Computed values

compound; space group; system; functional; result; experiment
As4HfNiPd3Zr2; Pm; -; r2SCAN; "distance to the convex hull 17 meV atom⁻¹; cohesive energy per atom 5.08 eV/atom; Fermi-level density of states 0.13 per eV per atom; bare linear specific-heat coefficient γb 3.3 mJ/(mol K²); crystal density 8.91 g/cm³; ΔEf with SOC -0.879 eV/atom"; -
solid CoGa; -; -; r2SCAN; "volume change on formation from the elements -22.3 %; formation enthalpy -35.4 kJ/mol; energy above the convex hull of competing phases -10.4 kJ/mol; modulus of elasticity 153 GPa; incompressibility 185 GPa; shear modulus G 56 GPa"; -
Sc-Ni-In compound Sc6Ni2In; Immm; -; PBEsol+DMFT at 600 K with a fixed double counting; "proportion of states on the magnetic ions at the poorer edge of the DMFT band gap, defined as 0 if the gap is absent or set by a broad band 0.00 %; electronic heat capacity coefficient by DMFT 25.2 mJ/(mol K²)"; -
STeZn2; P3m1; -; PET-OMAD-S (machine-learned potential); 298.15 K entropy 144.24 J/(mol K); -
Cu3MgScSe4 (copper magnesium scandium selenide); P-43m; -; r2SCAN; "S_vib at 50 K 46.8 J/(mol K); S_vib at 100 K 128.7 J/(mol K); S_vib at 200 K 252.0 J/(mol K); S_vib at 298 K 333.9 J/(mol K); S_vib at 600 K 486.0 J/(mol K); S_vib at 1000 K 599.4 J/(mol K)"; -
Ta-Mn-Rh compound TaMn3Rh4; P4/mmm; -; r2SCAN; "distance to the convex hull 0.0 meV atom⁻¹; cohesive energy per atom 5.50 eV/atom; Fermi-level density of states 0.21 per eV per atom; bare linear specific-heat coefficient γb 3.84 mJ/(mol K²); crystal density 10.79 g/cm³; ΔEf with SOC -0.575 eV/atom"; -
La3NiRu; Pmmn; -; r2SCAN; "distance to the convex hull 83 meV atom⁻¹; cohesive energy per atom 4.76 eV/atom; Fermi-level density of states 0.83 per eV per atom; bare linear specific-heat coefficient γb 9.80 mJ/(mol K²); crystal density 7.34 g/cm³"; -
RhAgTe4 (rhodium silver telluride); P2/m; -; PBEsol+DMFT; Sommerfeld parameter γ 5.004 mJ/(mol K²); -
hexagonal Sn5Ti6; -; double counting: fixed, bands: r2scan, kelvin: 600; r2SCAN+DMFT at 600 K with a fixed double counting; "proportion of states on the magnetic ions at the poorer edge of the DMFT band gap, defined as 0 if the gap is absent or set by a broad band 0.00 %; electronic heat capacity coefficient by DMFT 32 mJ/(mol K²)"; Sn5Ti6 (P63/mmc): Sommerfeld coefficient 40 mJ/(mol K²) (at a low temperature, from the heat capacity)
FeCuSb (iron copper antimonide); P4/nmm; -; r2SCAN; "S_vib at 50 K 10.8 J/(mol K); S_vib at 100 K 37.8 J/(mol K); S_vib at 200 K 80.1 J/(mol K); S_vib at 298 K 108.0 J/(mol K); S_vib at 600 K 159.0 J/(mol K); S_vib at 1000 K 196.8 J/(mol K)"; -
Ta-Ir-Co compound Ta2Ir3Co3; Pm; on the lattice of Mo2Ir3Co3; PBEsol+DMFT; Sommerfeld parameter γ 14.784 mJ/(mol K²); -
Nb2B3 (niobium boride); Cmcm; -; r2SCAN; "distance to the convex hull 0.0 meV atom⁻¹; cohesive energy per atom 7.11 eV/atom; Fermi-level density of states 0.27 per eV per atom; bare linear specific-heat coefficient γb 3.15 mJ/(mol K²); crystal density 7.19 g/cm³"; -
Ba-Ca-Zn compound BaCa3Zn4; P4/mmm; -; r2SCAN; "distance to the convex hull 69 meV atom⁻¹; cohesive energy per atom 1.95 eV/atom; Fermi-level density of states 0.69 per eV per atom; bare linear specific-heat coefficient γb 12.96 mJ/(mol K²); crystal density 4.01 g/cm³"; -
Ba2OSiSr; P4/mmm; -; r2SCAN+rVV10; "distance to the convex hull 78 meV atom⁻¹; cohesive energy per atom 4.23 eV/atom; Fermi-level density of states 0.018 per eV per atom; bare linear specific-heat coefficient γb 0.20 mJ/(mol K²); crystal density 4.69 g/cm³"; -
Mg-Al compound Mg8Al; I4/mmm; -; r2SCAN; "distance to the convex hull 21 meV atom⁻¹; cohesive energy per atom 1.90 eV/atom; Fermi-level density of states 0.36 per eV per atom; bare linear specific-heat coefficient γb 7.56 mJ/(mol K²); crystal density 1.87 g/cm³"; -
Mn-Ga compound MnGa; R-3m; -; r2SCAN; "distance to the convex hull 67 meV atom⁻¹; cohesive energy per atom 3.20 eV/atom; Fermi-level density of states 0.54 per eV per atom; bare linear specific-heat coefficient γb 2.54 mJ/(mol K²); crystal density 7.10 g/cm³"; -